Computed values

formula, space group, case, method, remark, highest zone-center phonon frequency [cm⁻¹], expt.
hexagonal SnTa3S6, "P6_3/mcm, #193", -, DFT (r2SCAN), without LO-TO splitting, 379, -
monoclinic ordered CdGeAs0.5P1.5, "C2, #5", -, DFT (r2SCAN), without LO-TO splitting, 375, -
rhombohedral Hg7S2Te5, "R3m, #160", -, DFT-PBEsol, without LO-TO splitting, 246, -
18H-carborundum, -, -, DFT (r2SCAN), without LO-TO splitting, 969, "SiC (3-layer polytype, F-43m): highest zone-centre phonon = 795 cm⁻¹ (Raman)"
tetragonal Rh2PtIn, "P4/mmm, #123", -, DFT (r2SCAN), without LO-TO splitting, 218, -
rhombohedral CsNbF6 (cesium hexafluoroniobate(V)), "R-3, #148", -, DFT (r2SCAN), without LO-TO splitting, 667, -
tetragonal Ba2Au3Al4As, "P-4m2, #115", -, DFT-PBEsol, without LO-TO splitting, 269, -
hexagonal LiCaAs, "P-6m2, #187", -, DFT (LDA), without LO-TO splitting, 470, -
Sr2ZnP2, Ibam, -, r2SCAN+rVV10, without LO-TO splitting, 298, -
orthorhombic Sc3CuO, "Cmcm, #63", -, MACE-MPA-0 (machine-learned potential), without LO-TO splitting, 326, -
tetragonal TaAu, "P4/nmm, #129", uniaxially strained by -2.4% along [100], DFT (r2SCAN), without LO-TO splitting, 184, -
tetragonal BaNbO2N, "P4mm, #99", -, DFT (r2SCAN), without LO-TO splitting, 807, -
cubic LuZr3N4, "Pm-3m, #221", -, DFT-PBEsol, without LO-TO splitting, 523, -
cubic Na3OCl, "Pm-3m, #221", -, DFT (r2SCAN), without LO-TO splitting, 421, -
rhombohedral AlSe (aluminium monoselenide), "R-3m, #166", -, DFT (LDA), without LO-TO splitting, 463, -
tetragonal Sr2Pt3LiSn4, "P-4m2, #115", -, PET-OMat-S (machine-learned potential), without LO-TO splitting, 340, -
tetragonal ordered In0.5Al0.5Ag3, "P4/mmm, #123", -, PET-MAD-S 1.6 (machine-learned potential), without LO-TO splitting, 199, -
orthorhombic AuSi2AsP2, "Cmc2_1, #36", -, HSEsol, without LO-TO splitting, 521, -
orthorhombic Ir2PdZn3, "Cmmm, #65", -, hybrid DFT (HSE06), without LO-TO splitting, 231, -
Cu4MgCd3Bi4, P-43m, -, PET-OMAD-S (machine-learned potential), without LO-TO splitting, 189, -
Mg2Cd2HgTe5, R3m, -2.4% biaxial strain in the (0001) plane, hybrid DFT (HSE06), without LO-TO splitting, 283, -
monoclinic MnTi2S6, "C2/m, #12", -, r2SCAN+rVV10, has imaginary modes; without LO-TO splitting, 380, -
tetragonal Mn4Co3Fe, "P4/mmm, #123", -, DFT (LDA), without LO-TO splitting, 315, -
orthorhombic Cs2SnF2Br2Cl2, "Fmmm, #69", -, PET-MAD-S 1.6 (machine-learned potential), without LO-TO splitting, 519, -